DFT results

trigonal K₃Li(SO₄)₂ (space group #164) was studied in r²SCAN, where its V/N equals 13.7 Å³ per atom.
Within r²SCAN, Li2FeO3 (space group Fdd2) is found to have a V/N of 8.3 Å³ per atom.
orthorhombic BaSiH₂ (space group #62) was studied in r²SCAN+rVV10, where its V/N equals 17.9 Å³ per atom.
Within PET-MAD-S 1.6 (machine-learned potential), hexagonal Mo₂NP (space group #187) is found to have a V/N of 12.1 Å³ per atom.
α-boron (pressure: 7.5 GPa) was studied in PBEsol, where its V/N equals 6.9 Å³ per atom. Experiment gives B (R-3m) at ambient pressure a volume of 7.32 Å³/atom (diffraction).
Within r²SCAN, rhombohedral V₂Zn₄O (space group #166) is found to have a V/N of 12.7 Å³ per atom.
rhombohedral Hf₂CS (space group #166) was studied in r²SCAN, where its V/N equals 15.1 Å³ per atom.
Within r²SCAN, cubic Hf₂TcRh (space group #225) is found to have a V/N of 17.1 Å³ per atom.
tetragonal Mg₂AgAu (space group #123) was studied in PBE, where its V/N equals 18.2 Å³ per atom.
Within PBEsol, Nb₂AlC MAX phase (space group #194) is found to have a V/N of 14.3 Å³ per atom.
TcMnRh2 (space group Pmma) was studied in PBEsol, where its V/N equals 13.2 Å³ per atom.
orthorhombic Lu₇Pd₂Te₂ (space group #44) was studied in r²SCAN, where its V/N equals 25.4 Å³ per atom. In the lab, it shows a volume of 25.34 Å³/atom (diffraction).
Within r²SCAN, SnSe (space group R3m) is found to have a V/N of 27.9 Å³ per atom. Experiment gives SnSe (Fm-3m) a volume of 27.27 Å³/atom (diffraction).
Hg2Zn2Se2TeS (space group R3m) was studied in Stillinger-Weber (force field), where its V/N equals 25.9 Å³ per atom.
Janus SnSSe ((0001)-plane biaxial strain: +2%) was studied in SevenNet-l3i5+D3(BJ) (machine-learned potential), where its V/N equals 24.9 Å³ per atom.
Within r²SCAN, rhombohedral Be₂PH (space group #166) is found to have a V/N of 12.1 Å³ per atom.